{"formula": "cubic BGO (Bi4Ge3O12)", "sg": "I-43d, #220", "xc": "r²SCAN0", "calculated energy gap [eV]": 6.16, "experiment": "band gap = 4.1 eV (eulytite, 298 K, approximate value)"}
{"formula": "triclinic Re3TlS4Cl2", "sg": "P-1, #2", "xc": "r²SCAN+rVV10", "cell volume per atom [Å^3/atom]": 22.4}
{"formula": "tetragonal Ni-Rh-Ga compound NiRhGa2", "sg": "P4/mmm, #123", "xc": "DFT-r2SCAN", "product of resistivity and electron mean free path along the least favourable axis [×10⁻¹⁶ Ω m²]": 14.7}
{"formula": "orthorhombic strontium indate (SrIn2O4)", "sg": "Ama2, #40", "case": "ε_biax = +1.5% in the (001) plane", "xc": "DFT (LDA)", "calculated minimum direct band gap [eV]": 1.253, "experiment": "unstrained SrIn2O4 (tunnel structure, Pnma): band gap = 3.6 eV"}
{"formula": "melt-quenched amorphous Si0.76C0.24 (density 2.525 g/cm³)", "xc": "r²SCAN+rVV10", "remark": "a learned potential made the glass", "Young's modulus E [GPa]": 162.137, "bond length (mean) [Å]": 2.155, "formation energy [eV atom⁻¹]": 0.233, "p [GPa]": -2.485}
{"formula": "trigonal Ta2ZrSiC4", "sg": "P3m1, #156", "xc": "HISS", "calculated energy gap [eV]": 0.00}
{"formula": "monoclinic tantalum vanadium telluride (Ta2VTe6)", "sg": "C2/m, #12", "xc": "r²SCAN+rVV10", "calculated energy band gap of an isolated layer [eV]": 0.00}
{"formula": "orthorhombic V-W compound V5W3", "sg": "Cmmm, #65", "xc": "DFT-r2SCAN", "modulus of rigidity (G) [GPa]": 66.6, "elastic modulus [GPa]": 183, "Poisson ratio": 0.37, "mass density [g cm⁻³]": 11.7, "incompressibility K [GPa]": 238, "universal elastic anisotropy index": 0.54}
{"formula": "SnGe7Te8", "sg": "R3m", "case": "neutral Ge vacancy, site 3a at 0 0 0.5, Ge-rich", "xc": "r²SCAN+rVV10", "formation energy before geometry optimization [eV]": 0.02, "change in net magnetic moment [μB]": 0.0}
{"formula": "WMoB2", "sg": "Amm2", "xc": "DFT-r2SCAN", "distance between nearest boron atoms [Å]": 1.85, "first-neighbor distance r(Mo–B) [Å]": 2.32, "first-neighbor distance r(W–B) [Å]": 2.32}
{"formula": "Zr3V on amorphous HfO2", "xc": "DFT-r2SCAN", "remark": "a learned potential made the glass", "vacuum work function of the separated metal slab [eV]": 3.470, "unrelaxed Wad [J/m2]": 3.530}
{"formula": "I-43m Li3NbO4(100) grown on P4mm PbTiO3(210)", "xc": "r²SCAN+rVV10", "minimum atom–atom distance between film and substrate [Å]": 1.91, "interface dipole potential step ΔV [eV]": -0.518}
{"formula": "orthorhombic silver cobalt palladium oxide (AgCoPdO4)", "sg": "Imma, #74", "xc": "r²SCAN + spin-orbit coupling", "spin-orbit-induced spin splitting in the valence band [meV]": 0.00, "spin-splitting parameter α of the valence band [eV Å]": 0.00, "conduction-band spin splitting [meV]": 0.00, "linear spin-splitting coefficient of the conduction band [eV Å]": 0.00}
{"formula": "hexagonal cesium molybdenum arsenide (Cs2Mo3As3)", "sg": "P-6m2, #187", "case": "(21-30) facet, outermost layer CsAs (out of CsAs2), subsurface CsAs (out of CsMoAs), CsMo, Mo (out of MoAs) and As", "xc": "r²SCAN+rVV10", "workfunction [eV]": 2.69}
{"formula": "Hf4CN3", "sg": "Pm-3m", "xc": "DFT-r2SCAN", "elastic stiffness C11 [GPa]": 590, "elastic stiffness C12 [GPa]": 117, "elastic stiffness C44 [GPa]": 161}
{"formula": "beta-gallia", "sg": "C2/m, #12", "case": "Ge on the Ga site neighboring C on the O site", "xc": "PBE0", "remark": "C_O–Ge_Ga(+5) may not be converged; the host may rearrange around C_O–Ge_Ga(+5)", "binding energy Eb (energy released on pairing) for (C_O-Ge_Ga)^{5+} from C_O^{4+} + Ge_Ga^{+} [eV]": -1.61}
{"formula": "tetragonal zinc orthotitanate (Zn2TiO4)", "sg": "P4322, #95", "case": "Pr on the Zn site, 4c position, (x, y, z) = (0.25, 0.25, 0.62)", "xc": "r²SCAN with HSE06 band edges", "remark": "further charges may be stable; 4f levels left out", "(+/0) thermodynamic transition level above the valence band edge [eV]": 3.67, "(+/0) thermodynamic transition level below the conduction band edge [eV]": 0.49}
{"formula": "orthorhombic La-Ir-Ga compound La3Ir3Ga", "sg": "Cmcm, #63", "xc": "DFT-r2SCAN", "elastic stiffness C11 [GPa]": 149, "elastic stiffness C12 [GPa]": 98.0, "elastic stiffness C13 [GPa]": 89.7, "elastic stiffness C22 [GPa]": 116, "elastic stiffness C23 [GPa]": 93.5, "elastic stiffness C33 [GPa]": 114}
{"formula": "Fm-3m GeTe(111)/P-3m1 SnS2(0001) heterojunction", "xc": "r²SCAN+rVV10 with HSE06 band edges", "valence-band edge of GeTe above that of SnS2 [eV]": 2.32, "conduction-band edge of GeTe above that of SnS2 [eV]": 0.314}
{"formula": "monoclinic bismuth aluminum sulfide (BiAlS3)", "sg": "P21/c, #14", "case": "hole-type charge carriers", "xc": "r²SCAN + spin-orbit coupling", "maximum S²σ/τ at 300 K [×10¹⁰ W/(m K² s)]": 15}
{"formula": "cubic cesium manganese iodide (CsMnI3)", "sg": "Pm-3m, #221", "xc": "PBEsol+U", "largest atomic spin magnetic moment [μB]": 4.593, "experiment": "CsMnI3 (P63/mmc): ordered moment = 3.7 μB (powder, for Mn, neutron diffraction)"}
{"formula": "monoclinic gallium aluminum selenide (GaAlSe3)", "sg": "C2/m, #12", "xc": "rev-vdW-DF2", "ΔEf [eV atom⁻¹]": -0.67}
{"formula": "orthorhombic Ba-Ag-In-Sn compound BaAg2InSn", "sg": "Imm2, #44", "xc": "DFT-r2SCAN", "bare Drude plasma energy [eV]": 4.10, "smallest principal value of unscreened ħω_p [eV]": 3.48, "lowest plasmon energy [eV]": 10.35, "αs (opaque sample) [%]": 45, "visible light transmittance of a 10 nm film [%]": 19, "hyperbolic bandwidth [eV]": 0.00}
{"formula": "tetragonal strontium palladium copper arsenide (SrPdCuAs2)", "sg": "P4/nmm, #129", "xc": "DFT-r2SCAN", "Im ε_inter at ħω = 3 eV": 6.6, "Im ε_inter at ħω = 5 eV": 6.7}
{"formula": "orthorhombic Cd3SeTe2", "sg": "Pmm2, #25", "xc": "DFT-PBEsol", "lowest optical-branch frequency at the BZ center (negative for an imaginary mode) [1/cm]": 26.06, "average κL at 300 K [W/(m·K)]": 3.809, "average lattice thermal conductivity of the isotopically pure crystal at 300 K [W/(m·K)]": 3.842}
{"formula": "Cd0.1875Mg0.8125S0.0625Se0.9375/Hg0.625Cd0.375S0.875Te0.125 heterojunction (substrate: InP(001))", "xc": "HSE06 + spin-orbit coupling", "conduction-band edge of Hg0.625Cd0.375S0.875Te0.125 above that of Cd0.1875Mg0.8125S0.0625Se0.9375 [eV]": -1.585, "valence-band edge of Cd0.1875Mg0.8125S0.0625Se0.9375 above that of Hg0.625Cd0.375S0.875Te0.125 [eV]": -0.911, "calculated Eg(Cd0.1875Mg0.8125S0.0625Se0.9375) [eV]": 3.044, "calculated Eg(Hg0.625Cd0.375S0.875Te0.125) [eV]": 0.548}
{"formula": "amorphous Si24As7Se69", "xc": "r²SCAN with HSE06's shift", "remark": "a learned potential made the glass", "refractive index at 1550 nm": 2.214}
{"formula": "tetragonal K-Au-In compound KAu3In4", "sg": "P4/mmm, #123", "xc": "DFT-r2SCAN", "PDOS(EF) of gold 5d orbitals per eV per atom of Au": 0.081, "PDOS(EF) of indium 5s orbitals per eV per atom of In": 0.10, "PDOS(EF) of indium 5p orbitals per eV per atom of In": 0.45}
{"formula": "hexagonal perovskite Ta4Ba5O15", "case": "using the r²SCAN-relaxed structure", "xc": "HSE06 with spin-orbit coupling", "calculated direct band gap [eV]": 4.47}
{"formula": "SrRhAsO6", "sg": "P312", "xc": "r²SCAN + spin-orbit coupling", "magnetocrystalline anisotropy K [MJ/m³]": -5.69}
{"formula": "triclinic C14H14Fe2O8Se", "sg": "P-1, #2", "xc": "r²SCAN+rVV10", "distance to the convex hull [meV/atom]": 278, "cohesive energy per atom [eV atom⁻¹]": 4.91, "mass density [g cm⁻³]": 2.01}
{"formula": "tetragonal ordered Ga0.2Al0.8As0.4Sb0.6", "sg": "I-4m2, #119", "xc": "DFT-PBEsol", "C13 [GPa]": 44.50, "C33 [GPa]": 88.46, "C44 [GPa]": 40.23, "ν (Hill average)": 0.271, "Vickers hardness (empirical model) [GPa]": 4.845, "isotropic aggregate VP [km/s]": 4.859}